{"compound": "lithium aluminum antimonide Li2AlSb", "space_group": "F-43m", "system": "wavelength: 250, thickness: 10", "method": "PBEsol", "smallest eigenvalue of the plasma frequency tensor [eV]": 4.86, "R at 250 nm [%]": 70, "plasmonic quality factor −ε1/ε2 at 250 nm": 1.66, "CIE 1976 lightness (L*)": 88, "CIELAB a*": 1, "colour coordinate b*": 13}
{"compound": "vacancy-ordered double perovskite Cs2SnCl6", "space_group": "Fm-3m", "method": "PBEsol", "remark": "without LO-TO splitting", "ω_max(Γ) [cm⁻¹]": 292, "expt.": "highest zone-centre phonon 308 cm⁻¹ (vacancy-ordered double perovskite, powder, Raman spectroscopy)"}
{"compound": "MgGeN2", "space_group": "R3m", "method": "LDA", "min. optical phonon freq. at Γ (imag. as negative) [cm⁻¹]": 150.9}
{"compound": "Bi2Ti2PoS4", "space_group": "P-6m2", "method": "r2SCAN+D4", "bandwidth of hyperbolic dispersion [eV]": 0.98, "C*": 5, "CIE 1976 lightness (L*)": 74, "CIELAB a*": 5, "colour coordinate b*": 0.00, "smallest eigenvalue of the plasma frequency tensor [eV]": 0.44}
{"compound": "silver gold fluoride AgAuF6", "space_group": "I41/acd", "method": "r2SCAN+rVV10", "cell volume per atom [Å³ per atom]": 13.2}
{"compound": "2H-germanium carbide", "system": "external pressure of 4.5 GPa", "method": "PBEsol", "lattice constant a [Å]": 3.204, "c-axis length [Å]": 5.272, "D_calc [g cm⁻³]": 5.996, "average nearest-neighbor distance [Å]": 1.965, "smallest first-neighbour distance of carbon [Å]": 1.965, "distance from carbon to the furthest atom in its first coordination sphere [Å]": 1.975}
{"compound": "rock salt potassium fluoride", "method": "PBEsol", "B0 [GPa]": 34, "expt.": "bulk modulus 34.2 GPa (4.2 K)"}
{"compound": "alpha-ThSi2-type lanthanum disilicide", "method": "PBEsol", "min. optical phonon freq. at Γ (imag. as negative) [cm⁻¹]": 112.8}
{"compound": "rubidium lutetium cadmium fluoride RbLuCdF6", "space_group": "P-3", "method": "HSE06", "calculated bandgap [eV]": 6.79}
{"compound": "actinium antimonide Ac4Sb3", "space_group": "I-43d", "method": "r2SCAN", "ΔHf [eV per atom]": -1.23}
{"compound": "KNiH3", "space_group": "Pm-3m", "method": "r2SCAN", "ΔHf [eV per atom]": -0.11}
{"compound": "NbS2 (niobium disulfide)", "system": "sheet, bilayer, one layer rotated by 180°, S directly above S", "method": "LDA", "electronic density of states near the Fermi level (within about 0.2 eV) [states/eV per atom]": 0.835}